Computed values

compound & space group & system & theory & calculated band gap [eV] & observed \\
\hline
NaCa$_2$LaO$_4$ & P2/m & - & r2SCAN & 3.22 & - \\
Rb$_3$LiNp$_3$S$_8$ & R$\bar{3}$m & - & HSE06 & 2.29 & - \\
Ti$_3$CO$_2$ & Fddd & - & HSE06 & 0.00 & - \\
Mg$_5$Co & C2/m & - & r2SCAN & 0.00 & - \\
Y$_4$IrTe$_2$Se & P2/m & - & HSE06 & 0.00 & - \\
Zr$_5$Te & Cmmm & P = 8 GPa & r2SCAN & 0.00 & - \\
Zn2BeTe3 & Cc & - & r2SCAN+rVV10 & 2.34 & - \\
CoPt$_{12}$Cu$_3$ & P4/mmm & - & r2SCAN & 0.00 & - \\
copper germanium sulfide & Imm2 & P = 5 GPa & HSE06 & 0.77 & Cu2GeS3 (Cc) at ambient pressure: band gap 1.65 eV (powder, 295 K, quantum-efficiency edge) \\
Rb$_2$Ce$_2$MgS$_6$ & C2/m & - & HSE06 & 2.53 & - \\
chalcopyrite magnesium silicon phosphide & - & - & r2SCAN & 1.62 & band gap 2.34 eV (chalcopyrite, UV-vis-NIR transmittance) \\
Cs2Li2HfSe4 & C222 & - & r2SCAN & 3.05 & - \\
indium monosulfide & I4/mcm & - & HSE06 & 0.57 & InS (Pnnm): band gap 1.9 eV (single crystal, 300 K, optical measurements) \\
CaThN$_2$ & R$\bar{3}$m & - & r2SCAN & 1.63 & - \\
Cs$_3$PaSe$_4$ & Cmmm & - & HSE06 & 2.19 & - \\
Fr$_3$Mg$_2$H$_7$ & I4/mmm & - & HSE06 & 3.62 & - \\